First-principles data

Pd2USi2 [I4/mmm] by DFT (r2SCAN) → maximum atomic magnetic moment μ_max 2.38 μB, volume magnetization μ_0M 0.00 T, magnitude of the spin polarisation of the Fermi-level density of states 0.0 %, energy advantage of parallel spin alignment over the best alternative arrangement -44 meV per magnetic atom; vs measured: ordered moment 1.9 μB (ThCr2Si2 type, for U, 8 K, elastic neutron scattering)
NaLi2(N3)3 [R-3c] by DFT (r2SCAN) → atomic volume 12.0 Å³ per atom
SbS2 [C2/m] by r2SCAN+rVV10 → formation energy from the elements -0.23 eV atom⁻¹
BeZn2Se3 [I-4m2] by DFT (PBEsol) → atomic volume 20.5 Å³ per atom
Al3ZrC3 [R3m] by DFT (r2SCAN) → total magnetic moment per atom 0.00 μ_B/atom
TaAg2NaS4 [Fmm2] by r2SCAN+rVV10 → theoretical density 5.16 g/cm3, cohesive energy of the solid 4.31 eV atom⁻¹
Be3CuNa2P3 [P6_3/mmc] by r2SCAN+rVV10 → bulk modulus B 64 GPa
Ti2Hf2CN [I-4m2], superlattice with 1/1 periodicity by DFT (PBEsol) → density of states within about 0.4 eV of the Fermi energy 0.550 states/eV per atom
ThSrO3 [Pnma] by DFT (r2SCAN) → theoretical density 7.19 g/cm3, E_hull (compound itself excluded from the hull) 76 meV/atom, cohesive energy of the solid 6.88 eV atom⁻¹; vs measured: density 7.07 g/cm³ (orthorhombic perovskite, theoretical density)
Fe4MnB2P [I4/mcm] by DFT (r2SCAN) → theoretical density 7.05 g/cm3, E_hull (compound itself excluded from the hull) 38 meV/atom, cohesive energy of the solid 5.03 eV atom⁻¹, total density of states (TDOS) at E_F 0.58 per eV per atom
IrVO4 [P21212], no spin by r2SCAN+rVV10 → theoretical density 8.70 g/cm3, cohesive energy of the solid 5.78 eV atom⁻¹
CsCl-type MgNd by DFT (PBE) (remark: 4f levels left out) → computed band-gap energy 0.00 eV
SnSr2SeS3 [Ama2] by r2SCAN+rVV10 → formation energy from the elements -1.62 eV atom⁻¹
In5Au2Ag3Se10 [P1] by hybrid DFT (HSE06) → computed band-gap energy 1.47 eV
MgGe2As2Se2 [P-3m1] by r2SCAN+rVV10 → formation energy from the elements -0.48 eV atom⁻¹
TaHfC2 [R-3m] by PET-OMAD-S (machine-learned potential) → atomic volume 11.5 Å³ per atom
SrSi [Cmcm] by DFT (r2SCAN) → density of states within about 0.2 eV of the Fermi energy 0.293 states/eV per atom, Fermi-surface average of v_F 3.934 10⁵ m/s, ħω_p (directional average) 2.253 eV, ρ × λ (directional average) 46.27 10⁻¹⁶ Ω m²
galena (PbS), at p = 4.5 GPa by DFT (r2SCAN) → computed band-gap energy 0.43 eV; vs measured: PbS (cubic, Fm-3m) at ambient pressure: band gap 0.41 eV (298 K)
CdCsBr3 [Pm-3m] by DFT (PBE) → formation energy from the elements -1.25 eV atom⁻¹; vs measured: CdCsBr3 (P63/mmc): formation enthalpy -743 kJ/mol (powder, 298.1 K, solution calorimetry)
PtLaGe [P6_3/mmc] by DFT (PBE) → theoretical density 9.69 g/cm3, E_hull (compound itself excluded from the hull) 27 meV/atom, cohesive energy of the solid 5.57 eV atom⁻¹, total density of states (TDOS) at E_F 1.09 per eV per atom
MoSeS [P-6m2] by r2SCAN+D4 (remark: or more) → effective electron mass m_n* in the direction of largest mass 50 m_e
L12 Pd3Ti by DFT (PBE) → atomic volume 15.2 Å³ per atom; vs measured: volume 13.94 Å³/atom (diffraction)
TiNF [P4/nmm] by r2SCAN+D4 → computed band-gap energy 0.00 eV
LiKTe [P6_3/mmc] by r2SCAN+rVV10 → shear modulus 15 GPa, Young's modulus E 37 GPa